First-principles data

DFT (r2SCAN) gives pseudowollastonite-type barium germanate [C2/c, no. 15] a r2SCAN band gap without spin-orbit coupling of 4.29 eV.

DFT (r2SCAN) gives monoclinic C4H14Br2N2O [C2/c, no. 15] a r2SCAN band gap without spin-orbit coupling of 5.32 eV.

DFT (r2SCAN) predicts that monoclinic palladium sulfite (PdSO3) [P21/m, no. 11] has a r2SCAN band gap without spin-orbit coupling of 1.07 eV.

DFT (r2SCAN) gives K3NaCe2O6 [C2/m] a r2SCAN band gap without spin-orbit coupling of 2.69 eV.

DFT (r2SCAN) predicts that Mg4ZnSe5 [R3m] has a r2SCAN band gap without spin-orbit coupling of 2.58 eV.

DFT (r2SCAN) gives Cs2RbHfOF5 [I4mm] a r2SCAN band gap without spin-orbit coupling of 5.22 eV.

DFT (r2SCAN) gives SrGeF6 [Fm-3m] a r2SCAN band gap without spin-orbit coupling of 7.29 eV.

When Sb4O5Cl2 (P21/c) is measured, the optical gap is 3.38 eV (from a Tauc plot that assumes a direct gap, at an unstated temperature, by diffuse reflectance, on a powder). DFT (r2SCAN) predicts that Sb4O5Cl2 [P21/c] has a r2SCAN band gap without spin-orbit coupling of 2.95 eV.

DFT (r2SCAN) gives NaLi3GeO4 [I41/a] a r2SCAN band gap without spin-orbit coupling of 4.56 eV.

DFT (r2SCAN) gives Ba5Sb4 [Cmce] a r2SCAN band gap without spin-orbit coupling of 0.48 eV.

DFT (r2SCAN) predicts that tetragonal FrMg4P3 [P4/mmm, no. 123] has a r2SCAN band gap without spin-orbit coupling of 1.70 eV.

DFT (r2SCAN) predicts that tetragonal Ra2PoO [P4/nmm, no. 129] has a r2SCAN band gap without spin-orbit coupling of 2.15 eV.

DFT (r2SCAN) predicts that triclinic C2H3N3O4SZn [P-1, no. 2] has a r2SCAN band gap without spin-orbit coupling of 5.07 eV.

DFT (r2SCAN) gives elpasolite Cs2NaLaF6 [Fm-3m, no. 225] a r2SCAN band gap without spin-orbit coupling of 7.63 eV.

DFT (r2SCAN) gives monoclinic ZrSn2Cl8 [C2/m, no. 12] a r2SCAN band gap without spin-orbit coupling of 2.63 eV.

DFT (r2SCAN) predicts that tetragonal KPdPSe4 [I4/mcm, no. 140] has a r2SCAN band gap without spin-orbit coupling of 1.24 eV.